{"compound": "CuZn2AlPo4", "space_group": "I-42m", "method": "r2SCAN+rVV10", "cell volume per atom [A^3/atom]": 30.6}
{"compound": "Ca2Mn3Nb2O12", "space_group": "R3, rhombohedral", "method": "r2SCAN", "remark": "the magnetic order is undecided", "maximum atomic magnetic moment μ_max [Bohr magnetons]": 4.04, "spontaneous magnetization [T]": 0.05, "FM stabilisation energy against the most favourable competing order [meV per magnetic atom]": -29}
{"compound": "GaPH2I2", "space_group": "C2221, orthorhombic", "method": "r2SCAN", "cell volume per atom [A^3/atom]": 29.1}
{"compound": "antiperovskite La3AlN", "system": "lattice fixed to that of La3InN", "method": "LDA+SOC", "density of states within about 0.2 eV of the Fermi energy [states/eV per atom]": 0.542}
{"compound": "Cs2SrPbF6", "space_group": "R-3", "method": "a learned potential, harmonic, on a structure that the potential relaxed and DFT didn't", "lowest Γ-point optical phonon frequency from a machine-learned potential (negative if imaginary) [1/cm]": -24, "ω_max(Γ) (MLIP, no LO-TO splitting) [1/cm]": 432, "phonon ω_min over cell-doubling q (ML potential, < 0 if imaginary) [1/cm]": -30, "imaginary soft-mode frequency from an ML potential (most negative value, 0 if none) [1/cm]": -30, "highest phonon frequency from a machine-learned interatomic potential [1/cm]": 432}
{"compound": "Bi2Sb2Se3", "space_group": "R-3m, rhombohedral", "system": "temperature: 300, doping: 20", "method": "r2SCAN", "two-signed S(300 K) [uV/K]": 0}
{"compound": "Rb2KTlF6", "space_group": "Fm-3m, cubic", "method": "r2SCAN", "E_f [eV atom⁻¹]": -2.64}
{"compound": "Li4FeO5", "space_group": "I4/m, tetragonal", "method": "r2SCAN", "ρ [g/cc]": 3.32, "formation energy ΔEcp relative to the most competing phases [meV/atom]": 122, "E_coh [eV atom⁻¹]": 4.21, "N(EF) [per eV per atom]": 0.23}
{"compound": "VRuSi", "space_group": "F-43m, cubic", "method": "PBEsol", "remark": "without LO-TO splitting", "ω_max(Γ) [1/cm]": 291}
{"compound": "Li2MnAlN4", "space_group": "Pc, monoclinic", "method": "r2SCAN", "calculated direct band gap [eV]": 0.80}
{"compound": "Li4PdPt3H4", "space_group": "P4/mmm", "method": "r2SCAN", "r2SCAN plasma frequency [eV]": 7.69, "line resistivity at 8 nm linewidth and 300 K (square cross-section, r2SCAN) [μΩ-cm]": 5.7, "ρph(77 K) from Ziman's formula with r2SCAN [μΩ-cm]": 0.48, "r2SCAN phonon-limited TCR at 300 K [% per K]": 0.513, "Drude mean free time of electrons at 300 K from the r2SCAN functional [fs]": 23.3, "ratio of the largest to the smallest principal resistivity": 1.91}
{"compound": "Ca2N", "space_group": "R-3m, rhombohedral", "system": "at a pressure of 3 GPa", "method": "PBEsol", "in-plane ρ0 × λ (⊥ c) [10⁻¹⁶ Ω m²]": 20.74, "ρ × λ parallel to the c axis [10⁻¹⁶ Ω m²]": 176.1}
{"compound": "B2 HfRu", "method": "PBE", "C44 [GPa]": 79.67, "Poisson's ratio (Voigt–Reuss–Hill average)": 0.287, "polycrystalline longitudinal sound velocity [km/s]": 4.912, "isotropic aggregate VS [km/s]": 2.685, "ΘD (elastic) [K]": 346.1, "Drude ħω_p (rms average over x, y and z) [eV]": 4.397}
{"compound": "LiNiF4", "space_group": "C2/m", "method": "r2SCAN+U", "ρ [g/cc]": 3.89, "formation energy ΔEcp relative to the most competing phases [meV/atom]": -5}
{"compound": "Ca2MgWO6", "space_group": "R3, rhombohedral", "system": "start: r²SCAN", "method": "GW (G0W0 from r2SCAN)", "calculated band gap [eV]": 5.46}
{"compound": "BaSrBi", "space_group": "I4/mmm, tetragonal", "system": "species: Sr", "method": "r2SCAN+rVV10", "energy to give off solid Sr [eV per Sr atom]": 0.12, "mass fraction released as Sr in the first step [%]": 6.7}
{"compound": "SrBr2O4", "space_group": "Fddd, orthorhombic", "method": "r2SCAN", "net spin moment [Bohr magnetons per atom]": 0.00}
{"compound": "CaPt2Si2", "space_group": "I4/mmm, tetragonal", "method": "r2SCAN", "net spin moment [Bohr magnetons per atom]": 0.00}
{"compound": "V2O5", "space_group": "C2/m, monoclinic", "method": "derived from perturbation theory for the dielectric response (r2SCAN)", "greatest of the three principal refractive indices": 2.48, "maximum principal value of the vanadium Born effective charge tensor [e]": 6.87}
{"compound": "cubic SrF2", "system": "-3.6% (001) biaxial strain", "method": "PBEsol", "strain energy Es [meV/atom]": 19.86, "mean biaxial stress (tension positive) [GPa]": -5.337}
{"compound": "ZrBrCl4", "space_group": "C2, monoclinic", "method": "optB86b-vdW", "net spin moment [Bohr magnetons per atom]": 0.00}
{"compound": "zinc-blende CdS", "system": "-1.5% (111) biaxial strain", "method": "GLLB-SC", "directionally averaged hole effective mass (harmonic mean) [mₑ]": 0.402, "experiment": "unstrained CdS (P63mc): hole mass = 0.81 m_e (300 K)"}
{"compound": "calcite-type MgCO3", "system": "+1% (0001) biaxial strain", "method": "PBE+D3", "me* [mₑ]": 1.19}
{"compound": "CoMn2O5(OH)", "space_group": "Pmn21", "method": "r2SCAN+rVV10", "bulk modulus B0 [GPa]": 220}
{"compound": "CsRbTe", "space_group": "P4/nmm, tetragonal", "method": "PBE", "ρ [g/cc]": 3.67, "formation energy ΔEcp relative to the most competing phases [meV/atom]": 23, "E_coh [eV atom⁻¹]": 2.31}
{"compound": "ZnAl2Se4", "space_group": "Fd-3m", "method": "HSE06", "calculated band gap [eV]": 2.54, "experiment": "ZnAl2Se4 (I-4): band gap = 3.52 eV (at 13 K, by optical spectroscopy, on a single crystal)"}
{"compound": "fcc K", "method": "PBE", "density of states within about 0.2 eV of the Fermi energy [states/eV per atom]": 0.756, "mean magnitude of the group velocity on the Fermi surface [10⁵ m/s]": 8.099, "Drude ħω_p (rms average over x, y and z) [eV]": 4.220, "ρ × λ (directional average) [10⁻¹⁶ Ω m²]": 21.87, "experiment": "K (Im-3m): plasma energy = 3.9 eV"}
{"compound": "Tl4Cu3F12", "space_group": "Immm", "method": "r2SCAN", "calculated direct band gap [eV]": 0.46}
{"compound": "rhombohedral CsGeBr3", "space_group": "R3m, rhombohedral", "method": "r2SCAN", "cell volume per atom [A^3/atom]": 36.7}
{"compound": "hexagonal close-packed Mg", "method": "PBEsol", "e-ph resistivity at 300 K (I ∥ ab) [μΩ-cm]": 3.985, "ρc (phonon-limited, 300 K) [μΩ-cm]": 3.541, "electron-phonon coupling constant λ": 0.242, "electronic mean free path ℓ at 300 K [nm]": 26.20, "experiment": "resistivity = 4.54 μΩ cm (hcp, single crystal, in the basal plane), resistivity = 3.94 μΩ cm (single crystal, along c, 300 K), electron–phonon coupling constant = 0.28 (point-contact (transport-like) lambda, free-electron model, point-contact spectroscopy)"}
{"compound": "2H-BaNiO3", "space_group": "P63/mmc, hexagonal", "method": "HSE06", "calculated direct band gap [eV]": 3.25}
{"compound": "CaF2", "space_group": "Fm-3m", "method": "r2SCANh", "calculated band gap [eV]": 9.08, "experiment": "band gap = 12.11 eV (fluorite, 298 K)"}